Computed values

We ran PBE0 on cubic RbCdF3 (space group Pm-3m) and found that its calculated direct gap E$_g$^dir is 7.63 eV, its density ρ is 4.83 g/cc and its formation energy ΔE$_{cp}$ relative to the most competing phases is -15 meV per atom. When RbCdF3 (Pm-3m) is measured, the density is 4.971 g/cm³ (perovskite (cubic), 298 K, X-ray). When half-Heusler SnIrTi is calculated with DFT-r2SCAN, the heat of formation is -0.67 eV per atom. We ran DFT-r2SCAN on tetragonal Zr$_3$GeO$_8$ (space group No. 121) and found that its density ρ is 5.97 g/cc and its cohesive energy is 6.91 eV per atom. We ran r²SCAN+rVV10 on thallium substituting for lead in trigonal ThPbI$_6$ (space group No. 163) and found that its spectral width of the emission at room temperature is 0.35 eV and its total Huang-Rhys (HR) factor of the defect centre is 27.5. We ran r²SCAN+U+rVV10 on FeCr2Br6 (space group Pnnm) and found that its density ρ is 4.50 g/cc. When wurtzite AlN (space group No. 186) (-2.25% biaxial strain in the (0001) plane) is calculated with DFT-PBEsol, the minimum optical phonon frequency ω$_{min}$ at the Γ point (imaginary modes negative) is 225.2 cm-1, the direction-averaged lattice contribution to the thermal conductivity at 300 K is 359.9 W/(m K), the κ$_L$ perpendicular to c at 300 K is 372.9 W/(m K), the κ$_L$,c(300 K) is 334.1 W/(m K) and the directionally averaged lattice thermal conductivity at 300 K without isotope scattering is 360.5 W/(m K). As measured, unstrained AlN (P63mc) has a thermal conductivity of 180 W/(m K) (substrate ceramic) and a thermal conductivity of 180 W/(m K) (ceramic, sintered). As measured, unstrained AlN (wurtzite, P63mc) has a thermal conductivity of 260 W/(m K). We ran optB88-vdW on a sheet of NbMoS4 (space group Cm) (1 layer) and found that its energy of cleavage is 0.57 J/m². We ran LAK on ScAlN2 (space group P3m1) (-3% biaxial strain in the (0001) plane) and found that its calculated E$_g$^dir is 3.349 eV. We ran PBE+D3(BJ) on a freestanding sheet of 1T-TiSe$_2$ (2 layers) and found that its energy of cleavage is 0.59 J/m². When tetragonal PdMnK$_2$F$_6$ (space group No. 83) is calculated with r²SCAN+U, the calculated E$_g$ is 1.58 eV. We ran r²SCAN+rVV10 on monoclinic AlNi$_2$NaO$_6$ (space group No. 15) and found that its cell volume per atom is 11.2 A^3/atom. We ran VASP (PBEsol with hybrid band edges) on GaAs with 10^20.6 beryllium dopant atoms per cubic centimetre, synthesized at 1000 °C with the anion share set to 0.67 and found that its log10 of the hole concentration in cm⁻³ is 20.34, its acceptor ionization energy E$_A$ is 0.0202 eV, its log10 dopant solubility [cm^-3] is 20.71 and its supersaturation of the dopant is -0.0237 eV. When tetragonal Ti$_2$RuHfN$_4$ (space group No. 99) is calculated with r²SCAN+SOC, the N(E) within ~0.2 eV of E$_F$ is 0.494 states/eV per atom. When epsilon-Ti2N (space group P42/mnm) (+1.2% biaxial strain in the (001) plane) is calculated with DFT (LDA), the cell volume per atom is 12.1 A^3/atom. Measurements on unstrained Ti2N (P42/mnm) find a volume of 12.37 Å³/atom (diffraction). When NiPd (space group I41/amd) is calculated with EAM (force field), the minimum optical phonon frequency ω$_{min}$ at the Γ point (imaginary modes negative) is 151.2 cm-1. We ran DFT-r2SCAN on trigonal OsFeTiSi (space group No. 156) and found that its cell volume per atom is 12.5 A^3/atom.